Simulation summary

Ca2ZrVO6 (No. 12) by r2SCAN+U -> E_above_hull 40 meV per atom, calculated density 4.43 g/cm3
ordered Sc0.2Al0.8N (No. 44) by hybrid DFT (HSE06) -> calculated energy band gap 4.00 eV [lab value: Sc0.2Al0.8N (alloy, P63mc): band gap 5.0 eV (film, absorption edge from spectroscopic ellipsometry)]
La2TiIr4Si3 (No. 115) by DFT (r2SCAN) (remark: metallic, and in good metals electrons carry most of the heat) -> Pugh's ductility index (B/G) 2.51, longitudinal speed of sound 4.88 km s⁻¹, sound velocity v_T (shear mode) 2.49 km s⁻¹, average speed of sound 2.79 km s⁻¹, Debye temperature 317 K, minimum lattice thermal conductivity κ_min 0.80 W m⁻¹ K⁻¹
Sr2Sc (No. 139) by DFT-PBEsol -> elastic stiffness c33 19.45 GPa, elastic stiffness c44 18.59 GPa, ⟨ρλ⟩ (orientational average) 29.06 10⁻¹⁶ Ω m², ρλ perpendicular to the c-axis 23.39 10⁻¹⁶ Ω m², ρ_0λ along c 56.35 10⁻¹⁶ Ω m², ν (Hill average) 0.259
(010) Ca5Al2Sb6 surface (No. 55) by r2SCAN+rVV10 -> surface energy per unit area 0.80 J/m^2
(010) double perovskite Bi2NiMnO6 surface (No. 14), outermost layer O, subsurface O and Bi by r2SCAN+U -> atom-projected moment m of the Ni atoms closest to the surface 1.62 Bohr magnetons, atom-projected moment m of the Mn atoms closest to the surface 3.20 Bohr magnetons
Sr4Ni3O9 (No. 150) by r2SCAN+U -> E_form -2.10 eV/atom
Tl5PaTe5 (C2/m) by r2SCAN+rVV10 -> E_above_hull 66 meV per atom, atomisation energy per atom 3.31 eV/atom, calculated density 7.53 g/cm3, SOC-corrected formation energy -0.439 eV/atom